Measured properties

PrNiC2 (orthorhombic CeNiC2-type, Amm2, 8 atoms per cell, 300 K, Amm2 setting, powder XRD) | experimental | volume of the conventional unit cell 107 Å³
Zn3P2Pb3WO14 (P321, 23 atoms per cell, 293 K, diffraction) | experimental | volume of the conventional unit cell 317 Å³
CoSc (CsCl type, Pm-3m, Z = 1) | experimental | volume of the conventional unit cell 31 Å³
ScClO (Pmmn, Z = 2) | experimental | volume of the conventional unit cell 112 Å³
Yb11Ge10 (I4/mmm, Z = 4, diffraction) | experimental | volume of the conventional unit cell 1900 Å³
IrP3 (skutterudite, Im-3, Z = 8, 298 K) | experimental | volume of the conventional unit cell 515 Å³
Bi4TeS2 (joséite, R-3m, hexagonal axes, Z = 3) | experimental | volume of the conventional unit cell 618 Å³
NiO (α, NaCl type, Fm-3m, 8 atoms per cell) | experimental | volume of the conventional unit cell 74 Å³
Bi2Te3 (rhombohedral, R-3m, hexagonal axes, Z = 3, X-ray powder diffraction) | experimental | volume of the conventional unit cell 507 Å³
UBe13 (NaZn13-type cubic, Fm-3c, 112 atoms per cell, 7 K, powder XRD) | experimental | volume of the conventional unit cell 1070 Å³
CuH12C4N2Cl3 (C2/c, 88 atoms per cell, 100 K, diffraction) | experimental | volume of the conventional unit cell 891 Å³
UCu2Si2 (I4/mmm, 10 atoms per cell, polycrystal, X-ray powder diffraction) | experimental | volume of the conventional unit cell 158 Å³
Na3FeH17C5N6O7 (P-1, 78 atoms per cell, diffraction) | experimental | volume of the conventional unit cell 796 Å³
C (Fd-3m, 8 atoms per cell, 293 K, diffraction) | experimental | volume of the conventional unit cell 45 Å³
Ir3Th7 (D10_2, P63mc, 20 atoms per cell) | experimental | volume of the conventional unit cell 551 Å³
K3GeTe3 (C2/c, Z = 8, diffraction) | experimental | volume of the conventional unit cell 2110 Å³